DFT results

Task: estimate the PET-OMat-S (machine-learned potential) result for MgCu2In2S5 (#1) (atomic ordering with P1 symmetry).
Answer: volume 22.1 Å³ per atom

Q: What does r2SCAN give for K2SiP2 (Ibam)?
A: The volume is 27.2 Å³ per atom.

Q: What does r2SCAN+rVV10 give for non-crystalline 67ZrO2·33TiO2 (remark: a learned potential made the glass)?
A: The Cahill-Pohl minimum thermal conductivity at 300 K is 1.1 W/(m K), the Cahill-Pohl minimum thermal conductivity at high temperature is 1.3 W/(m K), the longitudinal speed of sound is 6.10 km/s and the transverse speed of sound is 3.20 km/s.

Q: What does r2SCAN+SOC give for holes in Pt3Si (Pnma) (remark: The undoped crystal's own electrons and holes change the coefficient by 10 μV/K or more up to 10²¹ per cm³ at 300 K, up to 10²¹ at 600 K and up to 10²¹ at 900 K, and the second set's often at heavier doping and lower temperature too. Those values hang on the overlap, and on giving electrons and holes the same relaxation time)?
A: The Seebeck coefficient at 600 K (doping 1e+18 per cm³) is 6 μV/K, the Seebeck coefficient at 600 K (doping 1e+19 per cm³) is 6 μV/K, the Seebeck coefficient at 600 K (doping 1e+20 per cm³) is 8 μV/K and the Seebeck coefficient at 600 K (doping 1e+21 per cm³) is 21 μV/K.

Task: estimate the r2SCAN result for Ni5Rh4 (#139).
Answer: states at the Fermi level 0.90 per eV per atom

Q: What does HSEsol give for MnCrB8 (#10)?
A: The calculated band gap is 0.00 eV.

Task: estimate the r2SCAN result for Na3Sc2IrO6 (#12).
Answer: cohesive energy with spin-orbit coupling 5.35 eV/atom

Q: What does r2SCAN give for Na2BaSi2O6 (#4) (at T = 300 K)?
A: The median free path (heat carriers) is 6.4 nm, the median speed (heat carriers) is 2.4 km/s and the median lifetime (heat carriers) is 2.8 ps.

Q: What does r2SCAN give for K3Nb(O2)4 (#121)?
A: The mean electron effective mass is 3.30 electron masses.

Q: What does r2SCAN give for BaNpMoO6 (#149)?
A: The volume is 16.8 Å³ per atom.

In experiments on unstrained In2Te3 (F-43m), the volume is 35.18 Å³/atom (diffraction).
Q: What does optB88-vdW give for Bi2Te3-type In2Te3 (+4.5% [11-20] uniaxial strain)?
A: The volume is 32.9 Å³ per atom.

Q: What does r2SCAN give for ZrTi2Ru3 (#123) (remark: metallic, and in good metals electrons carry most of the heat)?
A: The electronic thermal conductivity by Wiedemann Franz at 300 K is 100 W/(m K), the bulk over shear modulus is 2.12, the longitudinal sound speed is 6.30 km/s, the transverse sound speed is 3.39 km/s, the mean sound speed is 3.79 km/s, the Debye temperature is 453 K and the minimum lattice thermal conductivity is 1.2 W/(m K).

Q: What does HSE12s give for the (110) face of TiNbVIr (#216) (13.1-Å-thick slab) (remark: doubtful: it includes the strain energy of another functional's geometry)?
A: The surface energy is 2.61 J/m².

Q: What does r2SCAN+U give for Li2ZnW2O8 (#2)?
A: The calculated least direct gap is 3.93 eV.

Q: What does r2SCAN give for VMoFe2 (#123)?
A: The field gradient Vzz (V) is -1.14 ×10²¹ V/m², the field gradient's asymmetry (V) is 0.00, the quadrupole coupling size (V) is 1.43 MHz, the highest NQR line (V) is 0.307 MHz, the field gradient Vzz (Mo) is 1.04 ×10²¹ V/m² and the field gradient's asymmetry (Mo) is 0.00.

Q: What does r2SCAN+rVV10 give for non-crystalline Ge24Te26Se50 (remark: a learned potential made the glass; its conductivities tend to be high)?
A: The Cahill-Pohl minimum thermal conductivity at 300 K is 0.24 W/(m K), the Cahill-Pohl minimum thermal conductivity at high temperature is 0.24 W/(m K), the longitudinal speed of sound is 2.14 km/s and the transverse speed of sound is 1.17 km/s.